Computed values

Y5ZrSb6 (space group C2/m) by r²SCAN+rVV10 => Im ε_inter at ħω = 3 eV 12, Im ε_inter at ħω = 5 eV 10
BaTiO₃(100) [P4mm] covered by BaSrTi₂O₆(110) [I4mm] [perovskite (100)] by r²SCAN+rVV10 => ideal work of separation 2.79 J m-2, shortest film–substrate distance 1.95 Å, interfacial dipole energy -3.29 eV
Hf2Ni2AlSb (space group I-42d) by r²SCAN => mean atomic volume 17.9 Å3/atom
Au(001) deposited on orthorhombic perovskite-structured LaScO₃(001) by r²SCAN+rVV10 with HSE06 band edges => electron barrier height 3.20 eV
AgInS₂O₈ (space group No. 12) by r²SCAN => mean atomic volume 13.6 Å3/atom
HgSrCsF₆ (space group No. 74) by HSE => magnitude of the largest Hg magnetic moment within atomic spheres 0.35 μB, magnitude of the largest F magnetic moment within atomic spheres 0.17 μB
TiCaBaO₄ (space group No. 11) by r²SCAN (remark: elastically unstable) => density ρ 4.08 g/cm³
GaInAu₂Te₄ (space group No. 121) by r²SCAN+rVV10 => density ρ 7.25 g/cm³
AgPbSeF (space group P4/nmm) by r²SCAN => dE_g/dP 27.3 meV/GPa, calculated ∂E_g/∂(ln V) -1.70 eV, calculated change in the smallest direct energy gap per unit volumetric strain -2.25 eV, bulk modulus of elasticity 62.2 GPa
Ge4Se3S (space group P-1), Se on S's site, in the growth that favours it most by r²SCAN+rVV10 with HSE06 band edges => formation energy for E_F in the middle of the band gap -0.02 eV
88.3SnO₂·11.7Ga₂O₃ glass by r²SCAN+rVV10 (remark: a learned potential made the glass; this method failed its lab check; its conductivities tend to be low) => Allen–Feldman thermal conductivity κ_AF at 300 K 0.853 W/(m K), 300 K thermal diffusivity 0.340 mm²/s
apatite Ca₅P₃O₁₂F by r²SCAN+rVV10 => rigidity modulus μ of the isotropic aggregate 46.0 GPa, isotropic modulus of elasticity E 120 GPa, isotropic Poisson ratio ν 0.300, elastic constant C11 160 GPa, elastic constant C12 54.5 GPa, elastic constant C13 68.2 GPa [lab value: shear modulus = 46.6 GPa (fluorapatite), Young's modulus = 120 GPa (fluorapatite, mineral, ultrasonic), Poisson's ratio = 0.27 (fluorapatite, isotropic polycrystalline average), C11 = 141 GPa (fluorapatite, 298 K), C12 = 50 GPa (by ultrasound, on a single crystal), C13 = 56 GPa (fluorapatite, 298 K)]